Computed values

crystal; space group; system; expt.; theory; remark; result
La₃Ni₆Zn₂; Im-3m, No. 229; -; -; r²SCAN; -; "perceptual lightness L* 82; color coordinate a* 1; CIELAB b* 4; C* (CIELAB color) 4"
BaO₄Sb₂; C2/m, No. 12; T/K = 300; -; r2SCAN+rVV10; -; "median group velocity vg of the heat carriers in the most thermally resistive direction 1.3 km/s; τ_median of heat carriers along the axis of smallest κ 20 ps"
CaKO₄RbSn; P2/m, No. 10; -; -; r²SCAN; without LO-TO splitting; highest optical phonon frequency at Γ 533 cm-1
Sc4SbTe3; I4/mmm; -; -; PBEsol + SOC; -; "electrical resistivity along the a axis at room temperature 33 μΩ-cm; ρ (I ∥ c) at room temperature 53 μΩ-cm"
Ga₃Rh; P4₂/mnm, No. 136; -; formation enthalpy -179 kJ/mol (by direct synthesis calorimetry); PET-OMATPES (a learned potential that was trained on r2SCAN), at its own relaxed structure and not DFT's; -; formation energy -0.43 eV/atom
Ca2Ni2In; C2/c; -; -; r²SCAN; metallic, and in good metals electrons carry most of the heat; "B/G ratio 2.19; longitudinal sound velocity vL 4.44 km/s; transverse sound velocity 2.36 km/s; average sound velocity 2.64 km/s; Debye temperature TD 286 K; minimum lattice thermal conductivity 0.67 W m-1 K-1"
F₆KScZn; Imma, No. 74; -; -; r2SCAN shifted to the HSE06 gap; -; "direct absorption edge (α = 1 μm⁻¹) 7.51 eV; computed absorption onset relative to the band gap 0.61 eV; direct absorption edge (α = 10 μm⁻¹) 8.45 eV; α at 589 nm (direct transitions only) 0.00 per μm; limiting efficiency of a 0.5-micrometre-thick solar cell based on the direct absorption spectrum 0.0 %"
Ag2ZnNiF6; P-1; -; -; r2SCAN+U; -; "me* at 7° from [101] 0.43 m_0; me* at 7° from [011] 0.46 m_0; effective mass of electrons in the [110] direction 0.47 m_0"
CsI₆K₂Sc; R3, No. 146; -; -; r2SCAN+rVV10; -; formation energy -1.56 eV/atom
fluorite-type In₂Pt; -; -; -; r²SCAN; -; "intermediate-to-maximum principal plasma frequency ratio 1; solar absorptance αs (flat surface) 24 %; luminous transmittance in daylight (10 nm film) 53 %; negative of the ratio of the real to the imaginary part of the permittivity at 633 nm 2.20; optical reflectance for 633 nm light 80 %; difference in %R between polarizations (λ = 633 nm) 0 points"
Sc2RuCuGa4; Amm2; -; -; r²SCAN; -; "absorption cross section per unit volume of a small sphere in water from 400 to 700 nm 14 μm²/μm³; absorption cross section per unit volume of a small sphere in water from 700 to 1350 nm 5.5 μm²/μm³"
Sb₂Te₃; R-3c, No. 167; -; Sb2Te3 (rhombohedral, R-3m): formation enthalpy -56.5 kJ/mol (298 K); r2SCAN-L; -; formation energy -0.01 eV/atom